Y2Ga3Si (Pmm2)
functional: DFT-r2SCAN
states at the Fermi level per eV per atom of its element (Y 4d): 0.58
states at the Fermi level per eV per atom of its element (Ga 4s): 0.011
states at the Fermi level per eV per atom of its element (Ga 4p): 0.13
states at the Fermi level per eV per atom of its element (Si 3p): 0.10

WZ GaAs
functional: DFT-PBEsol
remark: without LO-TO splitting
highest zone-center phonon frequency: 268 cm⁻¹
experiment: GaAs (P63mc): highest zone-centre phonon = 267 cm⁻¹ (nanostructure, Raman scattering at room temperature)

GaAlP2 (P-4m2)
functional: DFT-r2SCAN
lattice thermal conductivity in its best direction at 300 K by the Boltzmann equation in r2SCAN: 57.20 W/(m K)
rise in the lattice thermal conductivity in r2SCAN at 300 K with one isotope of each element: 2.8 %

Rb2CuVTe4 (Fddd)
functional: r²SCAN+rVV10
field gradient Vzz (Te): -10.3 ×10²¹ V/m²
field gradient's asymmetry (Te): 0.70

LaYPtCu (Amm2)
functional: DFT-r2SCAN
shear modulus: 21.7 GPa
Young's modulus: 59.6 GPa
Poisson ratio: 0.37
density: 8.58 g/cm³
hydrostatic bulk modulus: 77.4 GPa
universal anisotropy index: 0.24

Ti8Cd3Cu (C2/m)
functional: DFT-r2SCAN
remark: doubtful: the cell and its end members may not have kept one structure
energy of mixing from Ti2Cu and Ti2Cd in the I4/mmm structure: 44.14 meV/atom

orthorhombic AgAlO2, aluminum-site nickel, 1-in-8 replacement
functional: mBEEF
net spin moment of the cell: 3 μB
largest spin moment on one atom: 1.942 μB

MoWPt4Si6 (Pm), -2% isotropic strain within the (001) plane
functional: DFT-r2SCAN
density of states within about 0.4 eV of the Fermi level: 0.202 states/eV per atom
energy relative to the unstrained cell: 15.97 meV/atom
mean in-plane stress, positive in tension: -8.707 GPa

CaNiO3 (Pnma)
functional: r²SCAN+U
volume: 10.3 Å³ per atom

Rb2CaCd2S4 (C2/m)
functional: r²SCAN+rVV10
nearest neighbours (Cd–S): 2.46 Å
nearest neighbours (Ca–S): 2.83 Å
nearest neighbours (Rb–S): 3.40 Å

Y2NiIrGa4 (Amm2)
functional: DFT-r2SCAN
elastic constant (C44): 36.6 GPa
elastic constant (C55): 58.4 GPa
elastic constant (C66): 92.3 GPa

Dy2NiMnO6 (P21/c)
functional: r²SCAN+U
elastic constant (C46): 0.9 GPa

Ba5Pd2 (C2/c)
functional: DFT-r2SCAN
mean Bader charge (Ba): 0.74 e
mean Bader charge (Pd): -1.86 e

Al2CTe (I-42d)
functional: DFT-r2SCAN
volume: 18.7 Å³ per atom

Sr4Pt2Ag (Cm)
functional: DFT-r2SCAN
mean Bader basin volume (Sr): 24.3 Å³
mean Bader basin volume (Pt): 41.1 Å³
mean Bader basin volume (Ag): 43.1 Å³

Ce8TaS17 (C2/m)
functional: DFT-r2SCAN
net magnetic moment: 0.12 μB per atom